Simulation summary

Within MVS, Si4S7O (P1, triclinic) is found to have a calculated Eg^dir of 3.650 eV.
Sn3MgPb2S6 (C2/m, monoclinic) was studied in PBEsol, where its calculated Eg^dir equals 0.343 eV.
Within rev-vdW-DF2, Ge2SeTe (Pmn2_1, orthorhombic) ((010) biaxial strain, ε∥ = +2.4%, ε⊥ = 0) is found to have a calculated Eg^dir of 0.552 eV.
Within M05-2X, BiMg2KCsSb (Aem2, orthorhombic) (with the lattice vectors of RbKMg2BiSb) is found to have a calculated Eg^dir of 3.347 eV.
Within r²SCAN0, wurtzite zinc telluride (P6_3mc, hexagonal) is found to have a calculated Eg^dir of 3.230 eV. Experiment gives ZnTe (P63mc) a band gap of 2.3 eV (nanostructure, micro-photoluminescence of single nanowires at room temperature).
ZrLiNO (Pmmn, orthorhombic) was studied in r2SCAN, where its calculated Eg^dir equals 2.141 eV.
Within rev-vdW-DF2, W2Mo2S7Te (P3m1, trigonal) (uniaxially strained by +1.6% along [11-20]) is found to have a calculated Eg^dir of 1.000 eV.
Within HSE06, Hg2PdRb2Cl8 (C2/m, monoclinic) (shear strain of +2.25% between the [010] and [001] directions) is found to have a calculated Eg^dir of 3.391 eV.
LiKO (Cmce, orthorhombic) (shear strain of +1.5% between the [100] and [010] directions) was studied in LDA (VWN), where its calculated Eg^dir equals 2.529 eV.
Within HSE06, HfZnCu2S4 (P-42m, tetragonal) is found to have a calculated Eg^dir of 2.335 eV.
AlGa2PSe3 (Cm, monoclinic) was studied in M06-2X, where its calculated Eg^dir equals 4.394 eV.
Within LDA, Al3BN4 (P-43m, cubic) (pressure: 1.5 GPa) is found to have a calculated Eg^dir of 3.280 eV.
Within HSE06@PBE, GeSi7 (Cm, monoclinic) (ε_biax = -1.6% in the (010) plane) is found to have a calculated Eg^dir of 1.455 eV.
Mg3Se2S (Pm) was studied in LDA, where its calculated Eg^dir equals 2.555 eV.
MgAl2GeO6 (P-3m1) (-1.6% biaxial strain in the (0001) plane) was studied in HSE06+D3, where its calculated Eg^dir equals 2.115 eV, its strain energy per atom equals 7.977 meV/atom and its avg. in-plane stress (+ = tension) equals -7.527 GPa.
Hg3ZnTe4 (Amm2, orthorhombic) was studied in HSE06, where its calculated Eg^dir equals 0.379 eV.
Within evGW@r²SCAN, Al5ScN6 (P-4m2, tetragonal) (ε_biax = -0.8% in the (110) plane) (remark: doubtful: the result may have an error that comes from the set-up or the analysis) is found to have a calculated Eg^dir of 4.614 eV.
Within HSE06+D3(BJ), Sb2Se2Te (R-3m) (at 1.5 GPa) is found to have a calculated Eg^dir of 0.577 eV.
Within HSE06, Mg3S2Te (P-3m1) (-3% uniaxial strain along [11-20]) is found to have a calculated Eg^dir of 1.512 eV, a strain energy per atom of 6.780 meV/atom and a uniaxial stress (+ tensile, − compressive) of -3.668 GPa.
AlRhRuTi (F-43m, cubic) (ε_biax = +2.4% in the (110) plane) was studied in HSE06 (remark: doubtful), where its calculated Eg^dir equals 0.218 eV.
GaScO3 (C2/c, monoclinic) was studied in r²SCANh, where its calculated Eg^dir equals 5.151 eV.
carbon disulphide (CS2) (Pbcn, orthorhombic) was studied in LDA, where its calculated Eg^dir equals 2.986 eV.
AuScBa2O6 (Fm-3m, cubic) (with the lattice vectors of Ba2YAuO6) was studied in HISS, where its calculated Eg^dir equals 3.415 eV.
Within SOGGA, digallium triselenide (Ga2Se3) (I4_1md, tetragonal) (ε_biax = +2.4% in the (001) plane) is found to have a calculated Eg^dir of 1.756 eV. In experiments on unstrained Ga2Se3 (α, sphalerite, F-43m), the smallest direct gap is 2.1 eV.